When Y₃Ni₇B₂ (P6₃/mmc) is calculated with r²SCAN, the hull distance is 0.0 meV/atom, the cohesive energy (E_coh) is 5.25 eV per atom, the N(EF) is 0.49 per eV per atom, the bare linear specific-heat coefficient γb is 14.0 mJ/(mol K²) and the volumetric mass density is 7.38 g/cm3.
When LaNi₃B (Imma) is calculated with r²SCAN, the hull distance is 0.0 meV/atom, the cohesive energy (E_coh) is 5.25 eV per atom, the N(EF) is 0.52 per eV per atom, the bare linear specific-heat coefficient γb is 6.15 mJ/(mol K²) and the volumetric mass density is 7.55 g/cm3.
We ran r²SCAN on La₄MnOSe₆ (P6₃mc) and found that its equilibrium volume at 300 K is 25.06 Å3/atom, its theoretical density at a temperature of 300 K is 6.08 g/cm3, its bulk modulus without zero-point or thermal effects is 68 GPa, its 0 K bulk modulus is 67 GPa, its 300 K bulk modulus is 64 GPa and its isobaric heat capacity at 300 K is 293 J/(mol K). In experiments on La4MnOSe6 (P63mc), the volume is 24.31 Å³/atom (diffraction).
When Au₅Sn (R32) is calculated with r²SCAN, the constant-volume heat capacity at 50 K is 105.0 J/(mol K), the constant-volume heat capacity at 100 K is 135.0 J/(mol K), the constant-volume heat capacity at 200 K is 145.8 J/(mol K), the constant-volume heat capacity at 298 K is 147.6 J/(mol K), the constant-volume heat capacity at 600 K is 149.4 J/(mol K) and the constant-volume heat capacity at 1000 K is 149.4 J/(mol K).
We ran r2SCAN+rVV10 on indium(III) telluride (In2Te3) (I4₁md) and found that its vibrational entropy S_vib at T = 50 K is 61.0 J/(mol K), its vibrational entropy S_vib at T = 100 K is 119.5 J/(mol K), its vibrational entropy S_vib at T = 200 K is 196.0 J/(mol K), its vibrational entropy S_vib at T = 298 K is 244.0 J/(mol K), its vibrational entropy S_vib at T = 600 K is 329.5 J/(mol K) and its vibrational entropy S_vib at T = 1000 K is 393.0 J/(mol K). Experiment gives In2Te3 (F-43m) a standard entropy of 238.6 J/(mol K) (298 K).
We ran PBEsol+DMFT on Sn₂NbS₃Se₃ (P3m1) (at p = 2 GPa) and found that its Sommerfeld parameter γ is 8.217 mJ/(mol K²).
We ran r²SCAN on SrMg9Pt2 (I41/amd) and found that its hull distance is 39 meV/atom, its cohesive energy (E_coh) is 2.78 eV per atom, its N(EF) is 0.60 per eV per atom, its bare linear specific-heat coefficient γb is 16.9 mJ/(mol K²), its volumetric mass density is 4.41 g/cm3 and its formation energy per atom including spin-orbit coupling is -0.395 eV per atom.
When ordered Ba₀.₂Sr₀.₈O (C2/m) is calculated with r²SCAN, the vibrational entropy S_vib at T = 50 K is 4.6 J/(mol K), the vibrational entropy S_vib at T = 100 K is 17.4 J/(mol K), the vibrational entropy S_vib at T = 200 K is 41.0 J/(mol K), the vibrational entropy S_vib at T = 298 K is 58.2 J/(mol K), the vibrational entropy S_vib at T = 600 K is 91.4 J/(mol K) and the vibrational entropy S_vib at T = 1000 K is 116.4 J/(mol K).
When Ca2Sc2Bi2As (I4/mmm) is calculated with r2SCAN+rVV10, the hull distance is 120 meV/atom, the cohesive energy (E_coh) is 4.03 eV per atom, the N(EF) is 0.67 per eV per atom, the bare linear specific-heat coefficient γb is 10.99 mJ/(mol K²), the volumetric mass density is 5.40 g/cm3 and the formation energy per atom including spin-orbit coupling is -1.009 eV per atom.
We ran a learned potential, harmonic, at constant volume, without any electrons' part, on a structure that the potential relaxed and DFT didn't on silica (SiO2) (R3̄c) and found that its constant-volume heat capacity CV at 298 K (MLIP, harmonic approximation) is 43.5 J/(mol K). In the lab, SiO2 (quartz, P3121) shows a heat capacity of 45 J/(mol K) (293 K, nominal value of certified reference material).
We ran r²SCAN on Ta3Nb2W3 (Immm) and found that its hull distance is 40 meV/atom, its cohesive energy (E_coh) is 7.62 eV per atom, its N(EF) is 0.85 per eV per atom, its bare linear specific-heat coefficient γb is 16.08 mJ/(mol K²), its volumetric mass density is 15.56 g/cm3 and its formation energy per atom including spin-orbit coupling is -0.034 eV per atom.
When Mg₂Ga (P6̄2c) is calculated with r²SCAN, the hull distance is 0.0 meV/atom, the cohesive energy (E_coh) is 2.24 eV per atom, the N(EF) is 0.29 per eV per atom, the bare linear specific-heat coefficient γb is 2.07 mJ/(mol K²) and the volumetric mass density is 3.33 g/cm3. In the lab, it shows a density of 3.25 g/cm³ (single crystal, X-ray density).